Calculated properties

Ga2CuAgTe2Se2 (C2, no. 5), N_Te; DD-RSH-CAM; (0/-) thermodynamic transition level above the valence band edge: 0.04 eV; (0/-) thermodynamic transition level below the conduction band edge: 1.49 eV
NiCoTa (Cmcm, no. 63); r²SCAN; ΔEf: -0.19 eV atom⁻¹
strontium titanate (R-3c, no. 167); r2SCAN shifted to the HSE06 gap; RI (long-wavelength limit): 2.23; high-frequency relative permittivity: 4.97; refractive index at a wavelength of 589 nm: 2.32; birefringence in the long-wavelength limit: 0.003; refractive-index anisotropy at 589 nm: 0.003; Abbe number Vd: 18; vs experimental value: SrTiO3 (cubic perovskite, Pm-3m): electronic permittivity 5.1 (single crystal, ellipsometry); SrTiO3 (cubic, Pm-3m): refractive index 2.41 (298 K); SrTiO3 (phase not stated): size of the birefringence 0.0024 (single crystal, fully 18O-substituted, approximate low-temperature maximum, under 1.40 kV/cm along [110], rotating analyzer)
Sc4GaN2S (P-6m2); r²SCAN; ⟨V_Bader⟩(Sc): 10.2 Å³; ⟨V_Bader⟩(Ga): 28.1 Å³; ⟨V_Bader⟩(N): 15.1 Å³; ⟨V_Bader⟩(S): 21.8 Å³
HfGeSe (P4/nmm), (001) surface, ending in Se over Hf; r²SCAN; surface energy: 0.27 J m-2
amorphous HfSiO4, interstitial Ru, mean over sites; r²SCAN (remark: the same calculation in HSE06 failed its lab check; a learned potential made the glass); (3+/2+) thermodynamic transition level above the valence band edge: 1.00 eV; (2+/+) thermodynamic transition level above the valence band edge: 2.20 eV; (+/0) thermodynamic transition level above the valence band edge: 2.78 eV
GaInAg2O4 (P-3m1, no. 164); r2SCAN shifted to the HSE06 gap; calculated absorption onset relative to the band gap: 1.97 eV; threshold energy for direct absorption of 10 per micrometer: 4.46 eV; direct contribution to the absorption coefficient at 589 nm: 0.00 per μm; ideal solar cell efficiency η (thickness L = 0.5 μm, direct absorption): 0.6 %
SrCa2BN3 (P4/mmm), electrons; HSE06 with spin–orbit coupling; thermopower S with 1e+18 carriers/cm³ at 900 K: -444 uV/K; thermopower S with 1e+19 carriers/cm³ at 900 K: -322 uV/K; thermopower S with 1e+20 carriers/cm³ at 900 K: -145 uV/K
NaAg2SbCl8 (P-1); r2SCAN+rVV10; electric field gradient (EFG) Vzz at antimony nuclei: 2.49 ×10²¹ V/m²; asymmetry parameter η of the Sb EFG tensor: 0.93; magnitude of the Sb quadrupole coupling constant: 32.7 MHz; highest Sb NQR frequency: 8.75 MHz
Ti4CN (P21/c); r²SCAN; small-sphere absorption in water over the 400–700 nm range: 14 μm²/μm³; small-sphere absorption in water over the 700–1350 nm range: 6.5 μm²/μm³
Pb3Mg3TeO14P2 (P321, no. 150); r²SCAN; no: 1.863; refractive index nc (E ∥ c): 1.818
Ga2CuLaIn (I-4m2, no. 119); PBEsol; atomic volume: 20.0 Å³/atom